Computed values

wolframite-type NiMoO4 [P2/c], +1.2% uniaxial strain along [100] | r2SCAN (remark: not the ground state; without LO-TO splitting) | highest-frequency Γ mode without LO–TO splitting 836 cm^-1; vs lab value: unstrained NiMoO4 (P2/c): highest zone-centre phonon = 852 cm⁻¹ (polycrystal, 295 K, Raman spectroscopy)
Bi1 Cu1 O8 W2 [P-1], F incorporated on the O sublattice, crystallographic site 2i, (x, y, z) = (0.5, 0.73, 0.92) | r²SCAN with HSE06 band edges (remark: further charges may be stable) | no-phonon line energy for hole trapping by the defect in charge state 0 1.54 eV | dFC (hole capture, initial charge state 0) 0.65 eV | ⟨ħω⟩ (h⁺ capture, initial q = 0) 67 meV | lower bound to the Huang-Rhys S factor for hole capture at a centre in charge state 0 9.8 | classical barrier for nonradiative hole capture in charge state 0 0.30 eV | photoluminescence peak energy for radiative recombination of a valence-band hole with the defect in charge state 0 0.89 eV
Ca1 O6 Ru1 Sr1 Y1 [Pc], (010) face, terminated by O over O and Ca, from the bulk band edges | r2SCAN | E_vac − E_CBM 4.32 eV
Co4 Cu3 Pd1 [P-6m2] | PBEsol | E_form 0.14 eV/atom
S2 Sb4 Te1 [R-3m] | r²SCAN+rVV10 | incompressibility 38 GPa
Cd1 Cu1 O6 Se2 [P2_1/c] | r2SCAN | magnetic moment per atom 0.00 Bohr magnetons per atom
Cd3 Mg2 S3 Te2 [R3m], uniaxial ε_[11-20] = +1.6%, ε⊥ = 0 | HSE06 | minimum optical phonon frequency ω_min at the Γ point (imaginary modes negative) 27.14 cm^-1
bcc elemental iron | r2SCAN | log-log slope of magnetic moment versus volume 0.46 | incompressibility K 184 GPa; vs lab value: bulk modulus = 160 GPa (bcc)